DFT results

r2SCAN run on intermetallic Sr3Ir4Sn4 [I-43m] finished: volume = 24 Å³/atom
r2SCAN + spin-orbit coupling run on zinc oxide (ZnO) [P3m1], valence-band holes (remark: The undoped crystal's own electrons and holes change the coefficient by 10 μV/K or more up to 10¹⁸ per cm³ at 900 K, and the second set's often at heavier doping and lower temperature too. Those values hang on the gap, and on giving electrons and holes the same relaxation time. r2SCAN usually makes a gap too narrow. HSE06 gives these bands a gap of 2.44 eV) finished: highest power factor over relaxation time (300 K) = 13 ×10¹⁰ W/(m K² s), highest power factor over relaxation time (600 K) = 34 ×10¹⁰ W/(m K² s), highest power factor over relaxation time (900 K) = 54 ×10¹⁰ W/(m K² s)
SevenNet-l3i5 (machine-learned potential) run on NbMoCo10 [R-3] finished: lowest optical phonon at the zone centre (negative if imaginary) = 63.67 cm⁻¹
PBEsol run on rhombohedral LiNbO3 [R3c], ε_biax = +0.5% in the (0001) plane finished: calculated smallest direct gap = 3.487 eV; vs experiment: unstrained LiNbO3 (R3c): smallest direct gap 3.9 eV (single crystal, 298 K, direct transition)
r2SCAN+U run on Mn2Ge3O8 [C2/m] finished: net magnetic moment = 0.0 μB/atom
BLYP run on BiCu3S3 [P212121] (remark: without LO-TO splitting) finished: highest zone-center phonon frequency = 303 cm-1; vs experiment: BiCu3S3 (P212121): highest zone-centre phonon 331 cm⁻¹ (film, Raman)
r2SCAN run on intermetallic ScPd2Zn [I4/mmm] finished: interband ε2 (3 eV) = 11, interband ε2 (5 eV) = 10
BEEF-vdW run on α-Bi (remark: without LO-TO splitting) finished: highest zone-center phonon frequency = 106 cm-1; vs experiment: highest zone-centre phonon 90 cm⁻¹ (rhombohedral, single crystal, 300 K, Raman scattering)
r2SCAN run on Rb3(B12H12)Br [R-3m] finished: gap slope with pressure = 136 meV/GPa, calculated gap slope with log volume = -2.30 eV, calculated least direct gap slope with log volume = -2.62 eV, hydrostatic bulk modulus = 16.8 GPa
r2SCAN+rVV10 run on Hf3ZrSe8 [P-3m1] finished: lowest optical phonon at the zone centre (negative if imaginary) = 14.93 cm⁻¹
full matrix elements in PBEsol, on HSE06's bands run on Cs3Au3As2 [R-3m] finished: hole mobility from full matrix elements = 6 cm²/(V s)
r2SCAN run on Cu2ZnGa [Fm-3m] finished: unscreened plasma energy of free electrons = 8.66 eV, lowest plasmon = 14.11 eV, plasmonic quality −ε1/ε2 at 633 nm = 0.13, sunlight absorbed by an opaque piece = 28 %, daylight through a 10 nm film = 15 %, mean interband ε2 from 800 to 2500 nm = 4.0
LDA run on A15 Mo3Al, Zn_{Al} defect, 1/8 substitution (remark: doubtful: it includes the strain energy of another functional's geometry) finished: substitution energy = 0.9 eV
PBEsol run on cadmium selenide (CdSe) [Fm-3m], Hg_{Cd} defect, 1/16 substitution finished: substitution energy = 0.7 eV
r2SCAN+rVV10 run on cesium vanadium selenide (CsVSe3) [C2221] finished: wavelength (dip in reflectance) = 470 nm, reflectance (dip in reflectance) = 23 %
r2SCAN run on intermetallic Ni3Pt12Zn [P4/mmm] finished: calculated band gap = 0.0 eV
r2SCAN with HSE06 band edges run on La2Si2O7 [P1], Al on Si's site, site 1a at 0.58 0.44 0.36 finished: unpaired electrons (charge +2) = 1, unpaired electrons (charge +1) = 0.00, unpaired electrons (charge 0) = 1, unpaired electrons (charge -1) = 0.00
r2SCAN+rVV10 run on Bi3AsTe2 [C2/c] finished: elastic constant (C11) = 95.1 GPa, elastic constant (C12) = 29.8 GPa, elastic constant (C13) = 52.7 GPa, elastic constant (C22) = 61.1 GPa, elastic constant (C23) = 41.8 GPa, elastic constant (C33) = 54.4 GPa
r2SCAN run on NaCl-type BaPo finished: lattice thermal conductivity in its best direction at 300 K by the Boltzmann equation in r2SCAN = 5.59 W/(m K)
r2SCAN+rVV10 run on Ba2GaSbS5 [Pnma], temp. 600 K finished: lattice thermal conductivity = 0.81 W/(m K), isotopically pure lattice thermal conductivity = 0.81 W/(m K), lattice thermal conductivity in 100 nm grains = 0.68 W/(m K), lattice thermal diffusivity = 0.53 mm²/s, isochoric heat capacity = 1.52 MJ/(m³ K), heat capacity weighted anharmonic linewidth percent of frequency = 6.3
r2SCAN+rVV10 run on cesium lithium thallium chloride (Cs2LiTlCl6) [Fm-3m] finished: vibrational free energy (50 K) = 21 meV/atom, vibrational free energy (100 K) = 14 meV/atom, vibrational free energy (200 K) = -13 meV/atom, vibrational free energy (298 K) = -52 meV/atom, vibrational free energy (600 K) = -216 meV/atom, vibrational free energy (1000 K) = -493 meV/atom
r2SCAN+U run on potassium manganese aluminum oxide (KMnAlO4) [P2/m] finished: formation energy = -2.5 eV/atom
r2SCAN+rVV10 run on calcium tin phosphide (Ca2SnP) [Cmcm] finished: elastic constant (C11) = 64.6 GPa, elastic constant (C12) = 27.2 GPa, elastic constant (C13) = 19.5 GPa, elastic constant (C22) = 63.6 GPa, elastic constant (C23) = 20.9 GPa, elastic constant (C33) = 100 GPa
r2SCAN+U+rVV10 run on mercury manganese bromide (HgMn5Br12) [C2/m] finished: volume = 27 Å³/atom